CuAu-ordered Ga2PAs, +0.75% biaxial strain in the (001) plane by PBE+D3 => strain energy per atom 0.888 meV/atom, ⟨σ∥⟩ (tension positive) 0.874 GPa
CaC2-type lanthanum dicarbide, +2% biaxial strain in the (001) plane by DFT (PBEsol) => volume per atom 17.1 Å3/atom; vs measured: unstrained LaC2 (I4/mmm): volume 16.95 Å³/atom (diffraction)
orthorhombic K2CsOI [Cmcm, no. 63] by r²SCAN+rVV10 => net magnetic moment μ 0.00 μB/atom
monoclinic Cd2P3I [C2/c, no. 15] by DFT (r2SCAN) => theoretical bandgap 1.41 eV; vs measured: band gap 1.74 eV (powder)
hexagonal Al4PaHo [P6/mmm, no. 191] by DFT (r2SCAN) => ΔEf -0.37 eV atom⁻¹
orthorhombic chromium oxybromide (CrOBr) [Pmmn, no. 59] by DFT (PBE) => calculated density 4.10 g/cm³, energy above the convex hull of competing phases 58 meV/atom, cohesive energy per atom 4.27 eV atom⁻¹
YCuTe2 [P3m1] by r²SCAN+rVV10 => volume per atom 27.8 Å3/atom
AuGa [P213] by optB88-vdW => theoretical bandgap 0.00 eV; vs measured: AuGa (B31, Pnma): band gap 0 eV (a metal, no gap)
tetragonal Co2CaSi2 [I4/mmm, no. 139] by DFT (PBE) => calculated density 4.73 g/cm³, energy above the convex hull of competing phases -40 meV/atom, cohesive energy per atom 4.83 eV atom⁻¹, Fermi-level density of states 0.40 per eV per atom
rhombohedral YRhB2O6 [R-3, no. 148] by r²SCAN+rVV10 => calculated density 4.97 g/cm³, energy above the convex hull of competing phases 38 meV/atom, cohesive energy per atom 6.56 eV atom⁻¹
tetragonal Ba2SeCl3 [I4/mmm, no. 139] by DFT (r2SCAN) => net magnetic moment μ 0.00 μB/atom
K2ReCl4F2 [I4/mmm] by DFT (r2SCAN) => calculated density 3.44 g/cm³, energy above the convex hull of competing phases 30 meV/atom, cohesive energy per atom 3.75 eV atom⁻¹